First-principles data

- ZrTiN in Pmn21: r²SCAN min. optical phonon freq. at Γ (imag. as negative) 61.88 1/cm
- calcite calcium carbonate in R$\bar{3}$c, no. 167, +1.5% uniaxial strain along [0001]: GGA-PBEsol min. optical phonon freq. at Γ (imag. as negative) 99.38 1/cm, mean phonon thermal conductivity κ$_{ph}$ at a temperature of 300 K 2.995 W/m-K, κ$_{ph}$(300 K) perpendicular to the c axis 2.970 W/m-K, lattice thermal conductivity κ$_{L}$ along c at 300 K 3.046 W/m-K, average κ$_{L}$ at 300 K (isotopically pure) 3.005 W/m-K; vs experiment: unstrained CaCO3 (R-3c): thermal conductivity = 0.046 W/(cm K) (single crystal, in the basal plane, at 273 or 293 K), thermal conductivity = 5.52 W/(m K) (along c, 273 K); unstrained CaCO3 (calcite, R-3c): thermal conductivity = 3.6 W/(m K) (average value)
- NaP$_{3}$ in R$\bar{3}$m, no. 166: GGA-PBEsol min. optical phonon freq. at Γ (imag. as negative) 63.29 1/cm
- vacancy-ordered double perovskite rubidium hexachlorostannate, at 1 GPa: GGA-PBEsol min. optical phonon freq. at Γ (imag. as negative) 32.94 1/cm
- ordered AlAs$_{0.5}$Sb$_{0.5}$ in P$\bar{4}$m2, no. 115: PBEsol+SOC min. optical phonon freq. at Γ (imag. as negative) 73.25 1/cm
- RuMg in P$\bar{6}$m2, no. 187: r²SCAN min. optical phonon freq. at Γ (imag. as negative) 153.8 1/cm
- Hf2CO in R3m: SevenNet-0 (machine-learned potential) (remark: doubtful: it relaxed to a cell whose proportions differ from the given one's by over 8%) min. optical phonon freq. at Γ (imag. as negative) 68.90 1/cm
- RuCu in P$\bar{6}$m2, no. 187: PET-MAD-S 1.6 (machine-learned potential) min. optical phonon freq. at Γ (imag. as negative) 118.3 1/cm
- ordered Ti$_{0.5}$Zr$_{0.5}$Ni in Fm$\bar{3}$m, no. 225, on the lattice of TiNi2Al: r²SCAN min. optical phonon freq. at Γ (imag. as negative) 115.0 1/cm
- kotulskite (PdTe) in P63/mmc, at 1 GPa: GGA-PBE min. optical phonon freq. at Γ (imag. as negative) 74.30 1/cm
- fluorite-type CoSi2 in Fm-3m: r²SCAN min. optical phonon freq. at Γ (imag. as negative) 339.7 1/cm, electron-phonon coupling parameter 0.386, mean free path l$_{e}$ of conduction electrons at 300 K 11.11 nm
- K3IO in Pm-3m: GGA-PBEsol min. optical phonon freq. at Γ (imag. as negative) 67.53 1/cm, mean phonon thermal conductivity κ$_{ph}$ at a temperature of 300 K 0.721 W/m-K, average κ$_{L}$ at 300 K (isotopically pure) 0.722 W/m-K
- NaNbS$_{2}$ in P6$_{3}$/mmc, no. 194, -1.5% uniaxial strain along [0001]: GGA-PBEsol min. optical phonon freq. at Γ (imag. as negative) 55.98 1/cm, mean phonon thermal conductivity κ$_{ph}$ at a temperature of 300 K 14.74 W/m-K, κ$_{ph}$(300 K) perpendicular to the c axis 19.45 W/m-K, lattice thermal conductivity κ$_{L}$ along c at 300 K 5.318 W/m-K, average κ$_{L}$ at 300 K (isotopically pure) 14.82 W/m-K
- NiAgRu2 in I4/mmm: PET-OMat-S (machine-learned potential) min. optical phonon freq. at Γ (imag. as negative) 102.2 1/cm
- L12 Ni$_{3}$Ge, at 8 GPa: GGA-PBE min. optical phonon freq. at Γ (imag. as negative) 181.1 1/cm
- HfSiC$_{2}$ in P$\bar{4}$m2, no. 115: GGA-PBE min. optical phonon freq. at Γ (imag. as negative) 220.3 1/cm
- ordered Sc$_{0.5}$In$_{0.5}$N in R$\bar{3}$m, no. 166: PET-MAD-S 1.6 (machine-learned potential) min. optical phonon freq. at Γ (imag. as negative) 155.8 1/cm
- CrB-type vanadium monoboride: r²SCAN min. optical phonon freq. at Γ (imag. as negative) 286.7 1/cm
- calcite-type scandium borate: GGA-PBEsol min. optical phonon freq. at Γ (imag. as negative) 175.3 1/cm, mean phonon thermal conductivity κ$_{ph}$ at a temperature of 300 K 15.15 W/m-K, κ$_{ph}$(300 K) perpendicular to the c axis 15.69 W/m-K, lattice thermal conductivity κ$_{L}$ along c at 300 K 14.07 W/m-K, average κ$_{L}$ at 300 K (isotopically pure) 15.27 W/m-K; vs experiment: thermal conductivity = 23 W/(m K) (along c, 300 K, absolute steady-state longitudinal heat flow)
- TiNb$_{3}$ in P4/mmm, no. 123: GGA-PBEsol min. optical phonon freq. at Γ (imag. as negative) 100.6 1/cm
- MgZnO2 in R-3m, -1.6% uniaxial strain along [1-100]: GGA-PBEsol min. optical phonon freq. at Γ (imag. as negative) 154.2 1/cm
- stishovite (silica) in P4$_{2}$/mnm, no. 136, -3.6% uniaxial strain along [110]: GGA-PBEsol min. optical phonon freq. at Γ (imag. as negative) 208.8 1/cm, mean phonon thermal conductivity κ$_{ph}$ at a temperature of 300 K 100.7 W/m-K, κ$_{ph}$(300 K) perpendicular to the c axis 86.83 W/m-K, lattice thermal conductivity κ$_{L}$ along c at 300 K 128.3 W/m-K, average κ$_{L}$ at 300 K (isotopically pure) 103.2 W/m-K; vs experiment: unstrained SiO2 (P42/mnm): thermal conductivity = 80 W/(m K) (single crystal, 295 K, time-domain thermoreflectance)
- half-Heusler TiCoSb in F-43m, +2.4% biaxial strain in the (001) plane: GGA-PBEsol min. optical phonon freq. at Γ (imag. as negative) 213.4 1/cm, one-third of the trace of the high-frequency dielectric tensor 20.47, mean phonon thermal conductivity κ$_{ph}$ at a temperature of 300 K 19.50 W/m-K, κ$_{ph}$(300 K) perpendicular to the c axis 18.55 W/m-K, lattice thermal conductivity κ$_{L}$ along c at 300 K 21.39 W/m-K, average κ$_{L}$ at 300 K (isotopically pure) 20.02 W/m-K; vs experiment: unstrained TiCoSb (F-43m): thermal conductivity = 25 W/(m K) (300 K), thermal conductivity = 24 W/(m K) (polycrystal, 300 K, measured total)
- CaF2 in Fm-3m: GGA-PBEsol min. optical phonon freq. at Γ (imag. as negative) 252.9 1/cm, mean phonon thermal conductivity κ$_{ph}$ at a temperature of 300 K 9.376 W/m-K, average κ$_{L}$ at 300 K (isotopically pure) 9.421 W/m-K; vs experiment: thermal conductivity = 10 W/(m K) (cubic)
- Mo$_{3}$TiN$_{4}$ in Pm$\bar{3}$m, no. 221: r²SCAN min. optical phonon freq. at Γ (imag. as negative) -352.5 1/cm
- wurtzite CdS in P63mc, at 2 GPa: GGA-PBEsol min. optical phonon freq. at Γ (imag. as negative) 37.16 1/cm, mean phonon thermal conductivity κ$_{ph}$ at a temperature of 300 K 10.74 W/m-K, κ$_{ph}$(300 K) perpendicular to the c axis 10.43 W/m-K, lattice thermal conductivity κ$_{L}$ along c at 300 K 11.36 W/m-K, average κ$_{L}$ at 300 K (isotopically pure) 11.22 W/m-K; vs experiment: CdS (P63mc) at ambient pressure: thermal conductivity = 16 W/(m K) (300 K); CdS (greenockite, P63mc) at ambient pressure: thermal conductivity = 14 W/(m K) (in the basal plane), thermal conductivity = 16 W/(m K) (along c)
- hexagonal sodium phosphide: GGA-PBEsol min. optical phonon freq. at Γ (imag. as negative) 85.73 1/cm
- Ni$_{3}$Sn$_{2}$Te$_{2}$ in R$\bar{3}$m, no. 166: GGA-PBEsol min. optical phonon freq. at Γ (imag. as negative) -49.06 1/cm
- titanium nitride, +1% uniaxial strain along [001]: PBE+D3(BJ)-ATM min. optical phonon freq. at Γ (imag. as negative) 501.3 1/cm
- hcp cadmium: GGA-PBEsol min. optical phonon freq. at Γ (imag. as negative) 39.89 1/cm
- Al4NAs3 in I-42m: GGA-PBEsol min. optical phonon freq. at Γ (imag. as negative) 108.6 1/cm, mean phonon thermal conductivity κ$_{ph}$ at a temperature of 300 K 27.72 W/m-K, κ$_{ph}$(300 K) perpendicular to the c axis 29.49 W/m-K, lattice thermal conductivity κ$_{L}$ along c at 300 K 24.19 W/m-K, average κ$_{L}$ at 300 K (isotopically pure) 27.72 W/m-K
- Al$_{3}$P$_{2}$As in P3m1, no. 156: GGA-PBE min. optical phonon freq. at Γ (imag. as negative) 78.73 1/cm, one-third of the trace of the high-frequency dielectric tensor 8.538, polarization-averaged long-wavelength refractive index 2.922, birefringence (n$_{e}$ − n$_{o}$) 0.000